DFT results

In the lab, MnCo2Si (Fm-3m) shows a = 5.645 Å (Heusler). L21 MnCo<sub>2</sub>Si was studied in DFT (r2SCAN), where its a-axis lattice constant equals 5.591 Å.

Experiment gives Be2SiO4 (R-3) a = 12.45, c = 8.23 Å (phenakite). Within MS2, phenakite (Be<sub>2</sub>SiO<sub>4</sub>) is found to have an a-axis lattice constant of 12.458 Å and a lattice parameter c of 8.229 Å.

In the lab, KMoPO5Cl (P4/nmm) shows a = 6.436, c = 7.271 Å (tetragonal, 293 K, single crystal XRD). Within hybrid DFT (HSE06), KMoPO5Cl (P4/nmm) is found to have an a-axis lattice constant of 6.450 Å, a lattice parameter c of 7.437 Å, a ρ of 3.021 g/cm^3, an avg. NN distance r<sub>NN</sub> of 1.845 Å and a closest atom–atom distance of 1.533 Å.

ZrIr6Al (P4/mmm) was studied in DFT (r2SCAN), where its a-axis lattice constant equals 3.920 Å, its lattice parameter c equals 7.697 Å, its ρ equals 17.85 g/cm^3, its avg. NN distance r<sub>NN</sub> equals 2.711 Å, its d<sub>min</sub>(Ir–first shell) equals 2.690 Å and its maximum first-shell bond length around iridium equals 2.804 Å.

When TbB2 (P6/mmm) is measured, a = 3.29, c = 3.878 Å (AlB2 type). AlB2-type TbB<sub>2</sub> was studied in vdW-DF2, where its a-axis lattice constant equals 3.336 Å and its lattice parameter c equals 3.989 Å.

CuAuPd<sub>4</sub> (P4/mmm) was studied in DFT (r2SCAN), where its a-axis lattice constant equals 2.784 Å, its lattice parameter c equals 11.45 Å, its ρ equals 12.85 g/cm^3 and its avg. NN distance r<sub>NN</sub> equals 2.690 Å.

The Zr<sub>Sc</sub> defect (14-fold site) in Ru<sub>4</sub>VSc<sub>3</sub> (P4/mmm) (1-in-12 replacement) was studied in DFT (r2SCAN), where its a-axis lattice constant equals 3.128 Å, its lattice parameter c equals 12.73 Å, its avg. dopant–NN distance (14 neighbors) equals 2.930 Å and its relative change in mean atomic volume equals 0.506 %.

Within r2SCAN+D3(BJ), the P<sub>S</sub> defect in TiHfS<sub>2</sub>Se<sub>2</sub> (C2/m) (1-in-12 replacement) is found to have an a-axis lattice constant of 13.34 Å, a lattice constant b of 3.587 Å, a lattice parameter c of 6.216 Å, an avg. dopant–NN distance (3 neighbors) of 2.491 Å and a relative change in mean atomic volume of -1.110 %.

Cu<sub>5</sub>Ag (P-3m1) was studied in DFT (r2SCAN), where its a-axis lattice constant equals 2.632 Å, its lattice parameter c equals 12.60 Å, its ρ equals 9.354 g/cm^3 and its avg. NN distance r<sub>NN</sub> equals 2.533 Å.

As measured, TiC (Fm-3m) has a = 4.32 Å and a density of 4.9 g/cm³ (whisker). cubic TiC was studied in DFT (r2SCAN), where its a-axis lattice constant equals 4.333 Å, its ρ equals 4.889 g/cm^3, its avg. NN distance r<sub>NN</sub> equals 2.167 Å, its d<sub>min</sub>(C–first shell) equals 2.167 Å and its maximum first-shell bond length around carbon equals 2.167 Å.

MnIrCoAl (P4/nmm) (+2.4% uniaxial strain along [001]) was studied in DFT (PBEsol), where its a-axis lattice constant equals 4.107 Å, its lattice parameter c equals 5.958 Å, its ρ equals 11.01 g/cm^3, its avg. NN distance r<sub>NN</sub> equals 2.524 Å, its d<sub>min</sub>(Al–first shell) equals 2.542 Å and its maximum first-shell bond length around aluminum equals 2.563 Å.

HfGeO<sub>4</sub> (Cmmm) (+2% equibiaxial strain in (001)) was studied in DFT (r2SCAN), where its a-axis lattice constant equals 6.616 Å, its lattice constant b equals 6.756 Å, its lattice parameter c equals 3.009 Å, its ρ equals 7.782 g/cm^3, its avg. NN distance r<sub>NN</sub> equals 1.953 Å and its d<sub>min</sub>(O–first shell) equals 1.925 Å.

When WSe2 (P63/mmc) is measured, a = 3.282, c = 12.96 Å (2H hexagonal, quoted from earlier work). Within vdW-DF-cx, 2H-WSe<sub>2</sub> is found to have an a-axis lattice constant of 3.281 Å and a lattice parameter c of 12.992 Å.

Within DFT (r2SCAN), CuPdIrTi (F-43m) is found to have an a-axis lattice constant of 6.067 Å, a ρ of 12.20 g/cm^3, an avg. NN distance r<sub>NN</sub> of 2.627 Å and a closest atom–atom distance of 2.627 Å.

Within hybrid DFT (HSE06), NaYP2O7 (P21) is found to have an a-axis lattice constant of 7.091 Å, a lattice constant b of 5.402 Å and a lattice parameter c of 8.720 Å.

PdFe<sub>3</sub>Ir<sub>3</sub> (Cmcm) (P = 9 GPa) was studied in DFT (r2SCAN), where its a-axis lattice constant equals 3.816 Å, its lattice constant b equals 24.98 Å, its lattice parameter c equals 3.843 Å, its ρ equals 15.42 g/cm^3, its avg. NN distance r<sub>NN</sub> equals 2.550 Å and its d<sub>min</sub>(Pd–first shell) equals 2.551 Å.

Ti<sub>2</sub>TaHfO<sub>8</sub> (C2/m) (+3% equibiaxial strain in (001)) was studied in DFT (r2SCAN), where its a-axis lattice constant equals 9.699 Å, its lattice constant b equals 6.356 Å, its lattice parameter c equals 4.531 Å, its ρ equals 6.934 g/cm^3, its avg. NN distance r<sub>NN</sub> equals 2.013 Å and its d<sub>min</sub>(O–first shell) equals 2.003 Å.

AgPd<sub>2</sub>Sc (P4/mmm) was studied in DFT (r2SCAN), where its a-axis lattice constant equals 4.138 Å and its lattice parameter c equals 3.795 Å.

Within hybrid DFT (HSE06), Cs2TeO2F4 (I4/mmm) (at 1 GPa) (remark: doubtful: two programs disagree under PBEsol) is found to have an a-axis lattice constant of 6.197 Å, an avg. NN distance r<sub>NN</sub> of 2.165 Å, a d<sub>min</sub>(F–first shell) of 1.938 Å, a maximum first-shell bond length around fluorine of 1.938 Å and a ΔV/V of -5.655 %.

Within DFT (PBEsol), NiPt<sub>4</sub>Fe<sub>5</sub> (P4/mmm) (uniaxial strain ε = +1.5% along [001]) is found to have an a-axis lattice constant of 2.647 Å, a lattice parameter c of 18.58 Å, a ρ of 14.27 g/cm^3, an avg. NN distance r<sub>NN</sub> of 2.604 Å, a d<sub>min</sub>(Fe–first shell) of 2.505 Å and a maximum first-shell bond length around iron of 2.673 Å.

S substituting for Se (site 1 of 4) in MgCd3Se4 (P3m1) (1 in 16) was studied in DFT (r2SCAN), where its a-axis lattice constant equals 4.300 Å, its lattice parameter c equals 13.99 Å, its avg. dopant–NN distance (4 neighbors) equals 2.565 Å and its relative change in mean atomic volume equals -0.794 %.

Within DFT (r2SCAN), RuCr<sub>2</sub> (Fd-3m) (P = 3 GPa) is found to have an a-axis lattice constant of 6.585 Å, a ρ of 9.542 g/cm^3, an avg. NN distance r<sub>NN</sub> of 2.462 Å, a d<sub>min</sub>(Ru–first shell) of 2.730 Å, a maximum first-shell bond length around ruthenium of 2.851 Å and a ΔV/V of -0.994 %.

Within DFT (r2SCAN), W<sub>6</sub>Mo<sub>2</sub>Nb<sub>2</sub>Ta (Cm) (-1% equibiaxial strain in (100)) is found to have an a-axis lattice constant of 16.42 Å, a lattice constant b of 3.156 Å, a lattice parameter c of 7.092 Å, a ρ of 15.55 g/cm^3, an avg. NN distance r<sub>NN</sub> of 2.728 Å and a d<sub>min</sub>(Mo–first shell) of 2.718 Å.

Ti<sub>2</sub>VSi<sub>2</sub>C<sub>5</sub> (P3m1) was studied in DFT (PBEsol), where its a-axis lattice constant equals 3.180 Å, its lattice parameter c equals 13.14 Å, its ρ equals 3.794 g/cm^3, its avg. NN distance r<sub>NN</sub> equals 1.926 Å, its d<sub>min</sub>(V–first shell) equals 1.935 Å and its maximum first-shell bond length around vanadium equals 1.949 Å.